Simulation summary

According to GGA-PBEsol, A15 Mo3Ge (lattice fixed to that of Mo3Si) has a mean distance to the nearest neighbour of 2.503 Å and a mean distance from the Ge site to its 12 nearest neighbours of 2.719 Å.

According to GGA-PBEsol, antifluorite lithium selenide (-0.8% uniaxial deformation along [001]) has a Poisson's ratio (Hill average) of 0.198, a longitudinal speed of sound in a polycrystal of 4.941 km/s, a transverse speed of sound in a polycrystal of 3.031 km/s and an elastic Debye temperature of 384.1 K.

At the an independent-particle absorption spectrum (r²SCAN, shifted to HSE06's gap) level, GaMg4NaP4 (space group C2/m) (gap: HSE06, wavelength: 589, thickness: 500) shows a theoretical height of the onset of absorption above the band gap of 0.89 eV, a refractive index at 589 nm of 3.06 and a birefringence at 589 nm of 0.133.

According to PBEsol+DMFT at 600 K with a fixed double counting, paramagnetic, Co3Ni2Rh (space group Amm2) (double counting: fixed, kelvin: 600) has a paramagnet's gap by DMFT of 0.0 eV, a mass enhancement by DMFT of 2.2, an electronic heat capacity coefficient γ by DMFT, per formula unit of 101.8 mJ/(mol K²), a paramagnet's largest lasting local moment along one axis by DMFT of 1.1 μB and a largest instantaneous local moment along one axis by DMFT of 1.71 μB.

According to GGA-PBEsol, Al2InN3 (space group P-3m1) has a theoretical band gap of 2.48 eV.

At the HSE level, Na3Sb2Br9 (space group C2) shows a theoretical band gap of 1.78 eV.

According to r²SCAN+rVV10, HgCa2N (space group P63/mmc) has a width of the hyperbolic range of photon energy of 1.18 eV, a chroma C* of 21, a lightness L* of 74, a redness a* of 0.00, a yellowness b* of 21 and a least plasma energy over polarisations of 2.83 eV.

At the r²SCAN, of the electrons alone, at long wavelengths level, KNaI2O6 (space group R3) shows a refractive index of 1.787 and a birefringence of 0.102.

At the GGA-PBEsol level, xenotime YPO4 (space group I41/amd) shows a static dielectric constant of 9.0. Measurements on it find a static permittivity of 8.1 (xenotime, natural mineral).

At the r²SCAN+rVV10 level, AgYBa2Si2 (space group P-4m2) shows a volume of 28.8 Å³/atom.

According to r²SCAN+D3(BJ)-ATM, a sheet of GaTeCl (space group Pnnm) (1 layer) has a cleavage energy of 0.21 J/m2.

According to r²SCAN, PbLi10Si2O10 (space group C2/m) has a density-of-states mass of the electrons of 1.93 mₑ, an electron mass in the lightest direction of 0.93 mₑ, an electrons' distance to the next band at their edge of 0.92 eV, a density-of-states mass of the holes of 6.67 mₑ, a hole mass in the lightest direction of 2.68 mₑ and a holes' distance to the next band at their edge of 0.74 eV.

At the GGA-PBEsol level, zircon-type scandium vanadate (space group I41/amd) shows a volume of 11.6 Å³/atom. In experiments on it, the volume is 11.72 Å³/atom (diffraction).

According to GW (G0W0 from PBE), wurtzite ZnO (space group P63mc) (at 7.5 GPa) has a theoretical smallest direct gap of 1.925 eV. As measured, ZnO (P63mc) at ambient pressure has a band gap of 3.37 eV (300 K).

According to PET-MAD-S 1.6 (machine-learned potential), CdLa (space group R-3m) has a volume of 30.1 Å³/atom. In the lab, CdLa (Pm-3m) shows a volume of 29.89 Å³/atom (diffraction).

According to GGA-PBE, In2CuAu (space group P-3m1) has a theoretical band gap of 0.00 eV.

At the PET-OMAD-S (machine-learned potential) level, tetragonal diplatinum silicide (remark: doubtful) shows a formation energy of -0.75 eV/atom. When Pt2Si (I4/mmm) is measured, the formation enthalpy is -190 kJ/mol, or -0.64 eV/atom (298.15 K, calorimetry).

At the r²SCAN level, YSiB (space group P63/mmc) shows a density of 4.67 g/cm³, an energy above competing phases of 39 meV/atom, a cohesive energy of 5.69 eV/atom and a states at Fermi level of 0.19 per eV per atom.

According to r²SCAN+rVV10, CeRb2O3 (space group C2/m) has a magnetic moment of 0.00 μB/atom.

According to r²SCAN, HgPbP2Se6 (space group P-1) has a magnetic moment of 0.00 μB/atom.

According to r²SCAN, HfScLaBaO6 (space group F-43m) has a formation energy of -3.63 eV/atom.

At the PET-MAD-S 1.6 (machine-learned potential) level, alpha-MoB2 (space group P6/mmm) (at 8 GPa) shows a lowest optical phonon at the zone centre (negative if imaginary) of 343.7 cm⁻¹.

According to r²SCAN, BiTlO2 (space group Pm) has a magnetic moment of 0.00 μB/atom.

According to r²SCAN+rVV10, Pb3HfSiS7 (space group P-1) has a volume of 25.9 Å³/atom.

According to r²SCAN, RbSiHF6 (space group P1) has a density of 3.15 g/cm³ and an energy above competing phases of 24 meV/atom.

At the PBE+D3(BJ) level, 2H-SnS2 (space group P-3m1) shows an electron effective mass of 0.38 m_e.

According to HSE, Li3Ca2SbO6 (space group C2/m) has a theoretical least direct gap of 5.12 eV.

At the PET-MAD-S 1.6 (machine-learned potential) level, ordered Ta0.75Nb0.25C (space group Pm-3m) shows a shear modulus (Hill average) of 136.5 GPa, a Young's modulus (Hill average) of 346.9 GPa, an elastic constant C11 of 601.4 GPa, an elastic constant C12 of 77.15 GPa, an elastic constant C44 of 85.40 GPa and a Poisson's ratio (Hill average) of 0.271.

At the GGA-PBEsol level, LiZnF3 (space group Pnma) shows a density of 4.19 g/cm³.

At the GGA-PBEsol level, ordered Ge0.125Si0.875C (space group Pm) (remark: doubtful) shows an electron effective mass of 0.32 m_e.

At the r²SCAN, of the electrons alone, at long wavelengths level, IrThSb (space group F-43m) shows a refractive index of 4.560 and a birefringence of 0.000.

At the r²SCAN level, Ti2CN (space group Pmmn) shows a magnetic moment of 0.00 μB/atom.